First-principles data

## cubic perovskite KNbO3
HSE06+D3 results
polycrystalline shear modulus G: 135 GPa
isotropic Young's modulus: 334 GPa
effective isotropic Poisson ratio: 0.237
elastic stiffness coefficient c11: 466 GPa
elastic stiffness coefficient c12: 85.0 GPa
elastic stiffness coefficient c13: 85.0 GPa
lab value: C11 = 255 GPa (cubic perovskite), C12 = 80 GPa (cubic perovskite)

## olivine-type BeAl2O4
MS2 results
polycrystalline shear modulus G: 161 GPa
isotropic Young's modulus: 393 GPa
effective isotropic Poisson ratio: 0.221
elastic stiffness coefficient c11: 439 GPa
elastic stiffness coefficient c12: 126 GPa
elastic stiffness coefficient c13: 110 GPa
lab value: shear modulus = 160 GPa (chrysoberyl, single crystal, 298 K, isotropic average), Young's modulus = 446 GPa, Poisson's ratio = 0.3

## YbAgGe (P-62m, no. 189)
BEEF-vdW results
polycrystalline shear modulus G: 27.0 GPa
isotropic Young's modulus: 70.4 GPa
effective isotropic Poisson ratio: 0.302
elastic stiffness coefficient c11: 86.8 GPa
elastic stiffness coefficient c12: 36.0 GPa
elastic stiffness coefficient c13: 52.4 GPa
lab value: C11 = 61.8 GPa (hexagonal, single crystal, 4.2 K, zero field, ultrasonic phase comparison)

## alpha-quartz-type GaAsO4 (P3_121, no. 152)
DFT (PBE) results
polycrystalline shear modulus G: 22.1 GPa
isotropic Young's modulus: 54.6 GPa
effective isotropic Poisson ratio: 0.235
elastic stiffness coefficient c11: 52.5 GPa
elastic stiffness coefficient c12: 19.3 GPa
elastic stiffness coefficient c13: 22.6 GPa
lab value: C11 = 59.3 GPa (by Brillouin spectroscopy, on a single crystal), C12 = 21.1 GPa (single crystal, Brillouin spectroscopy)